| Crystal | Symmetry | Case | experiment | Functional | Remark | Result |
|---|---|---|---|---|---|---|
| orthorhombic Ru2Si3 | - | neutral vacancy on the Si sublattice, lattice site 8d, (x, y, z) = (0.07, 0.21, 0.94), μ_Si at the Si-rich limit | - | r2SCAN meta-GGA | - | defect formation energy (no ionic relaxation) 4.01 eV |
| Ti4Be2O | Fd-3m | - | - | r2SCAN meta-GGA | - | ρ 4.30 g/cm3; energy relative to competing phases 36 meV/atom; cohesive energy 5.11 eV/atom; total DOS at the Fermi energy 0.49 per eV per atom |
| monoclinic Y2Sc4SiS5 | C2/m, No. 12 | - | - | r²SCAN, from the optical spectrum | - | intraband plasma frequency 4.51 eV |
| rhombohedral CoPtF6 | R-3, No. 148 | under biaxial strain of -0.8% in the (10-10) plane | - | DFT (PBEsol) | - | magnetic moment per atom 0.4 μB per atom |
| orthorhombic Zr3AlS | Cmcm, No. 63 | - | - | HSE06 hybrid DFT | - | calculated VBM–CBM gap 0.0 eV |
| monoclinic In4S2Se3Te | Pm, No. 6 | P = 4.5 GPa | - | r²SCAN+D3(BJ) | - | a 6.798 Å; b-axis lattice constant 3.859 Å; c 9.061 Å; ρ 6.203 g/cm3; average nearest-neighbour interatomic distance 2.582 Å; shortest Se–X distance (X in the first shell) 2.564 Å |
| orthorhombic C10H5N3O2 | Pna2_1, No. 33 | - | - | r²SCAN+rVV10 | - | E_hull 488 meV/atom; cohesive energy 5.33 eV/atom; ρ 1.59 g/cm3 |
| orthorhombic AuSn4(001) deposited on monoclinic Sr2Ru3O10(100) | - | - | - | r²SCAN+rVV10 | - | ideal work of separation (W_sep) 1.84 J/m²; shortest nearest-neighbour distance across the interface 2.04 Å; contact potential difference 0.27 eV |
| Sc4O | Cmce | neutral O vacancy, O-rich | - | r2SCAN meta-GGA | - | defect formation energy (no ionic relaxation) 6.50 eV; net magnetic moment change Δμ 0.0 μB |
| CaNiSn | C2/m | - | - | r2SCAN meta-GGA | - | Ca 3d projected DOS at the Fermi level (states/eV per Ca atom) 0.34; Ni 3d projected DOS at the Fermi level (states/eV per Ni atom) 0.54; Sn 5s projected DOS at the Fermi level (states/eV per Sn atom) 0.050; Sn 5p projected DOS at the Fermi level (states/eV per Sn atom) 0.46 |
| trigonal DyYGeCl2 | P3m1, No. 156 | - | - | r²SCAN+rVV10 shifted to the HSE06 gap | 4f levels left out | calculated absorption onset energy minus bandgap 0.53 eV; direct absorption edge (α = 10 μm⁻¹) 1.00 eV; α_dir(589 nm) 38 per μm; limiting efficiency of a 0.5-micrometre-thick solar cell based on the direct absorption spectrum 7.2 % |
| ZrRh | Pm-3m | - | volume = 17.24 Å³/atom (diffraction) | PET-OMat-S (machine-learned potential) | - | V/N 18 Å³ per atom |
| tetragonal Pd5Pt4Si4 | I4/m, No. 87 | - | - | r2SCAN meta-GGA | - | 16 component of the elastic stiffness tensor in Voigt notation 8.1 GPa |
| CdMoN2 | P63mc | -1.5% uniaxial strain along [0001] | - | PBEsol+DMFT | - | maximum dynamically screened moment of a d shell in the paramagnetic state 0.000 μB; largest equal-time local magnetic moment of any d shell 1.667 μB; mass enhancement factor 1.043 |
| tetragonal NaAlPo2 | I4/mcm, No. 140 | - | - | DFT (PBEsol) | doubtful | low-frequency dielectric constant 18 |
| ZnInGaSe4 | I-4 | - | - | r2SCAN meta-GGA | signs depend on the cell's orientation | second-order NLO tensor element d14 38.3 pm/V; second-order NLO tensor element d31 -5.27 pm/V |